Simulation summary

- Hg2Ge2AsP3 (space group C2): r²SCAN phonon contribution to the entropy (T = 50 K) 51.2 J/(mol K), phonon contribution to the entropy (T = 100 K) 111.2 J/(mol K), phonon contribution to the entropy (T = 200 K) 208.0 J/(mol K), phonon contribution to the entropy (T = 298 K) 277.6 J/(mol K), phonon contribution to the entropy (T = 600 K) 409.6 J/(mol K), phonon contribution to the entropy (T = 1000 K) 510.4 J/(mol K)
- Ti-Ag-Al compound TiAgAl2 (space group P4mm, no. 99): PBEsol+DMFT electronic specific-heat coefficient γ 5.648 mJ/(mol K²)
- Ag3Sn co-doped with Zn (7 of 18 Ag sites) and Ga (3 of 6 Sn sites): r²SCAN (remark: it fails the test of stability) volume change on formation from the elements -3.78 %, Δ_fH 0.0376 eV/atom, energy relative to the lowest-energy decomposition products 0.059 eV/atom
- Mn6ZnSnN2 (manganese zinc tin nitride) (space group P4/mmm, no. 123): PBEsol+DMFT electronic specific-heat coefficient γ 155.5 mJ/(mol K²)
- Co3Al3Si4 (cobalt aluminum silicide) (space group Im-3m, no. 229): r²SCAN phonon contribution to the entropy (T = 50 K) 7 J/(mol K), phonon contribution to the entropy (T = 100 K) 43 J/(mol K), phonon contribution to the entropy (T = 200 K) 139 J/(mol K), phonon contribution to the entropy (T = 298 K) 218 J/(mol K), phonon contribution to the entropy (T = 600 K) 379 J/(mol K), phonon contribution to the entropy (T = 1000 K) 503 J/(mol K)
- ScHfP2 (scandium hafnium phosphide) (space group I4_1/amd, no. 141): r²SCAN distance to the convex hull 10 meV per atom, cohesive energy per atom 5.86 eV/atom, density of states at the Fermi level 0.34 per eV per atom, unrenormalized Sommerfeld coefficient γ_0 3.24 mJ/(mol K²), density 6.51 g/cm³, SOC-corrected formation energy -1.572 eV/atom
- Y4Zn5Si6 (yttrium zinc silicide) (space group Cmc2_1, no. 36): r²SCAN distance to the convex hull 41 meV per atom, cohesive energy per atom 4.01 eV/atom, density of states at the Fermi level 0.09 per eV per atom, unrenormalized Sommerfeld coefficient γ_0 3.0 mJ/(mol K²), density 4.92 g/cm³
- Ti4Co7Sn6 (space group R-3m): r²SCAN distance to the convex hull 258 meV per atom, cohesive energy per atom 4.27 eV/atom, density of states at the Fermi level 0.44 per eV per atom, unrenormalized Sommerfeld coefficient γ_0 17.7 mJ/(mol K²), density 8.04 g/cm³, SOC-corrected formation energy -0.072 eV/atom
- CdSe (cadmium selenide) (space group Cmc2_1, no. 36): PBEsol isotropically averaged linear thermal expansion coefficient (TEC) at 300 K 2.794 10⁻⁶/K, overall Grueneisen parameter (T = 300 K) 0.309, C_P(T = 300 K) 48.16 J/(mol K), entropy at 298.15 K 86.76 J/(mol K); vs expt.: CdSe (P63mc): linear thermal expansion coefficient 3.8 10⁻⁶/K (300 K); CdSe (wurtzite, P63mc): heat capacity 49.4 J/(mol K) (300 K); CdSe (α, P63mc): standard entropy 85.6 J/(mol K) (298.15 K, second-law evaluation, uncertainty 5, Knudsen effusion vapour pressure)
- V2O3F (space group Amm2, no. 38): r²SCAN+U phonon contribution to the entropy (T = 50 K) 2.4 J/(mol K), phonon contribution to the entropy (T = 100 K) 16.2 J/(mol K), phonon contribution to the entropy (T = 200 K) 57.6 J/(mol K), phonon contribution to the entropy (T = 298 K) 97.8 J/(mol K), phonon contribution to the entropy (T = 600 K) 187.2 J/(mol K), phonon contribution to the entropy (T = 1000 K) 259.8 J/(mol K)
- Nb4AuZnC2 (niobium gold zinc carbide) (space group P-6m2, no. 187): r²SCAN distance to the convex hull 52 meV per atom, cohesive energy per atom 6.18 eV/atom, density of states at the Fermi level 0.52 per eV per atom, unrenormalized Sommerfeld coefficient γ_0 9.84 mJ/(mol K²), density 9.26 g/cm³, SOC-corrected formation energy -0.457 eV/atom
- Y3AlSi3 (space group Cmcm): r²SCAN distance to the convex hull 0.0 meV per atom, cohesive energy per atom 5.09 eV/atom, density of states at the Fermi level 0.46 per eV per atom, unrenormalized Sommerfeld coefficient γ_0 7.56 mJ/(mol K²), density 4.32 g/cm³
- La3Nb2N6 (space group I4/mmm): r²SCAN phonon contribution to the entropy (T = 50 K) 23 J/(mol K), phonon contribution to the entropy (T = 100 K) 79 J/(mol K), phonon contribution to the entropy (T = 200 K) 184 J/(mol K), phonon contribution to the entropy (T = 298 K) 266 J/(mol K), phonon contribution to the entropy (T = 600 K) 437 J/(mol K), phonon contribution to the entropy (T = 1000 K) 571 J/(mol K)
- BaMg2Al (space group Cmcm): r²SCAN distance to the convex hull 44 meV per atom, cohesive energy per atom 2.39 eV/atom, density of states at the Fermi level 0.60 per eV per atom, unrenormalized Sommerfeld coefficient γ_0 5.68 mJ/(mol K²), density 2.88 g/cm³
- HfMnP (space group Pnma): r²SCAN distance to the convex hull 0.0 meV per atom, cohesive energy per atom 5.37 eV/atom, density of states at the Fermi level 0.21 per eV per atom, unrenormalized Sommerfeld coefficient γ_0 1.50 mJ/(mol K²), density 10.23 g/cm³, SOC-corrected formation energy -1.045 eV/atom
- rocksalt PbSe: LDA isotropically averaged linear thermal expansion coefficient (TEC) at 300 K 16.35 10⁻⁶/K, overall Grueneisen parameter (T = 300 K) 1.951, C_P(T = 300 K) 50.46 J/(mol K), entropy at 298.15 K 98.56 J/(mol K); vs expt.: linear thermal expansion coefficient 19 10⁻⁶/K (rock-salt, 300 K), Grüneisen parameter 2 (powder, 298 K, thermodynamic), heat capacity 50.2 J/(mol K), standard entropy 102.5 J/(mol K) (298 K)
- ordered Mg0.25Hg0.75S (space group P-43m, no. 215): r²SCAN lowest zone-centre optic mode frequency (negative when imaginary) 18.77 cm⁻¹, isotropically averaged linear thermal expansion coefficient (TEC) at 300 K 3.136 10⁻⁶/K, overall Grueneisen parameter (T = 300 K) 0.364, C_P(T = 300 K) 46.28 J/(mol K), entropy at 298.15 K 79.52 J/(mol K)
- La-Ni-Sn compound LaNiSn (space group P-62m, no. 189): r²SCAN distance to the convex hull 14 meV per atom, cohesive energy per atom 4.58 eV/atom, density of states at the Fermi level 0.24 per eV per atom, unrenormalized Sommerfeld coefficient γ_0 1.68 mJ/(mol K²), density 7.91 g/cm³, SOC-corrected formation energy -0.638 eV/atom; vs expt.: LaNiSn (Pnma): Sommerfeld coefficient 11.4 mJ/(mol K²) (at low temperatures, from the heat capacity)
- Zr2Co2In (space group P4/mbm): r²SCAN, harmonic ratio of upper to lower edge energy of the lowest-energy phonon gap with the r2SCAN meta-GGA (taken as 1 if gapless) 1.17, phonon zero-point energy computed with the r2SCAN functional 29.0 meV per atom, r2SCAN phonon entropy S_ph(298 K) 170.0 J/(mol K)
- Nb2Mo3 (space group P4/mmm): r²SCAN distance to the convex hull 14 meV per atom, cohesive energy per atom 6.07 eV/atom, density of states at the Fermi level 0.58 per eV per atom, unrenormalized Sommerfeld coefficient γ_0 6.85 mJ/(mol K²), density 9.55 g/cm³; vs expt.: Nb0.4Mo0.6 (alloy, bcc, Im-3m): Sommerfeld coefficient 1.62 mJ/(mol K²)
- Gd2W2O7 (gadolinium tungsten oxide) (space group I4_1/a, no. 88): r²SCAN+U phonon contribution to the entropy (T = 50 K) 21 J/(mol K), phonon contribution to the entropy (T = 100 K) 68 J/(mol K), phonon contribution to the entropy (T = 200 K) 164 J/(mol K), phonon contribution to the entropy (T = 298 K) 243 J/(mol K), phonon contribution to the entropy (T = 600 K) 411 J/(mol K), phonon contribution to the entropy (T = 1000 K) 546 J/(mol K)
- Co3Pd (space group P63/mmc): r²SCAN distance to the convex hull 24 meV per atom, cohesive energy per atom 4.56 eV/atom, density of states at the Fermi level 0.44 per eV per atom, unrenormalized Sommerfeld coefficient γ_0 4.20 mJ/(mol K²), density 9.89 g/cm³
- V4SiC2 (space group Cmcm, no. 63): r²SCAN, quasi-harmonic to first order, at constant pressure, with the electrons' part, if any constant-pressure heat capacity C_p at 300 K computed with the r2SCAN functional 135.1 J/(mol K)
- CaSr3As2N (space group Immm, no. 71): r²SCAN+rVV10 distance to the convex hull 52 meV per atom, cohesive energy per atom 3.91 eV/atom, density of states at the Fermi level 0.39 per eV per atom, unrenormalized Sommerfeld coefficient γ_0 6.44 mJ/(mol K²), density 4.20 g/cm³
- Bi2MgTiO6 (bismuth magnesium titanium oxide) (space group P1, no. 1): r²SCAN C_V,m at 50 K 44 J/(mol K), C_V,m at 100 K 90 J/(mol K), C_V,m at 200 K 159 J/(mol K), C_V,m at 298 K 196 J/(mol K), C_V,m at 600 K 233 J/(mol K), C_V,m at 1000 K 243 J/(mol K)
- InAlSb2 (space group P3m1): PET-OMAD-S (machine-learned potential) lowest zone-centre optic mode frequency (negative when imaginary) 39.75 cm⁻¹, isotropically averaged linear thermal expansion coefficient (TEC) at 300 K 2.091 10⁻⁶/K, α_⊥c(300 K) 3.237 10⁻⁶/K, linear thermal expansivity along c at 300 K -0.200 10⁻⁶/K, overall Grueneisen parameter (T = 300 K) 0.234, C_P(T = 300 K) 94.28 J/(mol K)
- Gd2NBr3 (space group P-1): r²SCAN+rVV10 C_V,m at 50 K 61.2 J/(mol K), C_V,m at 100 K 101.4 J/(mol K), C_V,m at 200 K 127.2 J/(mol K), C_V,m at 298 K 137.4 J/(mol K), C_V,m at 600 K 145.8 J/(mol K), C_V,m at 1000 K 148.2 J/(mol K)
- VNi8B2 (vanadium nickel boride) (space group C2/m, no. 12): r²SCAN distance to the convex hull 85 meV per atom, cohesive energy per atom 5.12 eV/atom, density of states at the Fermi level 0.56 per eV per atom, unrenormalized Sommerfeld coefficient γ_0 14.5 mJ/(mol K²), density 8.28 g/cm³
- Mg4FeO5 (magnesium iron oxide) (space group P-1, no. 2): r²SCAN+U C_V,m at 50 K 7 J/(mol K), C_V,m at 100 K 49 J/(mol K), C_V,m at 200 K 142 J/(mol K), C_V,m at 298 K 189 J/(mol K), C_V,m at 600 K 232 J/(mol K), C_V,m at 1000 K 243 J/(mol K)
- CuInTe2 (copper indium telluride) (space group R3m, no. 160): r²SCAN+rVV10 distance to the convex hull 50 meV per atom, cohesive energy per atom 3.23 eV/atom, density of states at the Fermi level 0.07 per eV per atom, unrenormalized Sommerfeld coefficient γ_0 0.72 mJ/(mol K²), density 6.05 g/cm³, SOC-corrected formation energy -0.277 eV/atom; vs expt.: CuInTe2 (I-42d): cohesive energy 2.78 eV per atom (heat of atomization), formation enthalpy -0.2775 eV/atom; CuInTe2 (chalcopyrite, I-42d): density 6.1 g/cm³
- CsIrWO6 (space group Imma): r²SCAN distance to the convex hull 38 meV per atom, cohesive energy per atom 5.39 eV/atom, density of states at the Fermi level 0.33 per eV per atom, unrenormalized Sommerfeld coefficient γ_0 7.11 mJ/(mol K²), density 7.51 g/cm³, SOC-corrected formation energy -1.762 eV/atom
- WC-type VN (space group P-6m2, no. 187): PBEsol+DMFT electronic specific-heat coefficient γ 0.514 mJ/(mol K²); vs expt.: VN (B1, Fm-3m): Sommerfeld coefficient 8.6 mJ/(mol K²) (low-temperature specific heat)